Within r2SCAN+D4, SbSI (space group C2/m, #12) is found to have a calculated least direct gap of 1.86 eV. Experiment gives SbSI (phase not stated) a smallest direct gap of 2.03 eV (thermoabsorption).

MgAu2Cl4 (space group C2/m) was studied in HSE, where its calculated least direct gap equals 3.49 eV.

CaFeO3 (space group Pnma, #62) was studied in HSE, where its calculated least direct gap equals 0.83 eV.

Within GGA-PBE, Ba3MoB2O9 (space group P1, #1) is found to have a calculated least direct gap of 3.07 eV.

Within HSE, Mg2ScCr3S8 (space group R-3m, #166) is found to have a calculated least direct gap of 2.89 eV.

LiSnF3 (space group R3m) was studied in HSE06+D3, where its calculated least direct gap equals 5.16 eV, its density equals 4.64 g/cm³ and its energy above competing phases equals 27 meV/atom.

Se2Br2 (space group Aea2, #41) was studied in r2SCAN+rVV10, where its calculated least direct gap equals 1.86 eV.

Within r2SCAN+U, BaLaCo2O5 (space group Pmma, #51) is found to have a calculated least direct gap of 1.43 eV.

Rb2PtAs2 (space group Cmcm) was studied in HSE, where its calculated least direct gap equals 1.29 eV.

Within HSE, Tl2SrTa2O7 (space group I4/mmm, #139) is found to have a calculated least direct gap of 3.69 eV.

Within HSE, K2TiF6 (space group P-3m1, #164) is found to have a calculated least direct gap of 7.14 eV.

Al2VO4(PO4) (space group P2221, #17) was studied in r2SCAN+U, where its calculated least direct gap equals 4.02 eV.

Mn2PbAs2 (space group P-3m1, #164) was studied in HSE, where its calculated least direct gap equals 1.34 eV.

Within HSE, Ba2SrO3 (space group Immm, #71) is found to have a calculated least direct gap of 3.50 eV.

Within HSE, KCaLaH6 (space group P-6, #174) is found to have a calculated least direct gap of 4.35 eV.

CsTl2BiBr6 (space group P21, #4) was studied in r2SCAN+rVV10, where its calculated least direct gap equals 3.50 eV.

Cs3CuS2 (space group R-3c, #167) was studied in HSE, where its calculated least direct gap equals 3.04 eV.

NaMgGaF6 (space group R3, #146) was studied in r2SCAN+U, where its calculated least direct gap equals 7.17 eV.

Within HSE, Sr2BiVO6 (space group Cmc21, #36) is found to have a calculated least direct gap of 4.19 eV.

Within HSE, SrC2O2N2 (space group R3c, #161) is found to have a calculated least direct gap of 5.40 eV.

LuOBr (space group P4/nmm, #129) was studied in HSEsol, where its calculated least direct gap equals 5.52 eV, its density equals 7.56 g/cm³ and its energy above competing phases equals 13 meV/atom.

Within HSE, Dion–Jacobson layered perovskite CsBa2Nb3O10 is found to have a calculated least direct gap of 3.20 eV.

Within HSE, SnSbSF3 (space group Pm, #6) is found to have a calculated least direct gap of 3.22 eV.

Within HSE, RbGeCl3 (space group P21/m, #11) is found to have a calculated least direct gap of 4.62 eV. Experiment gives it an optical gap of 3.9 eV (powder, UV-visible absorption edge).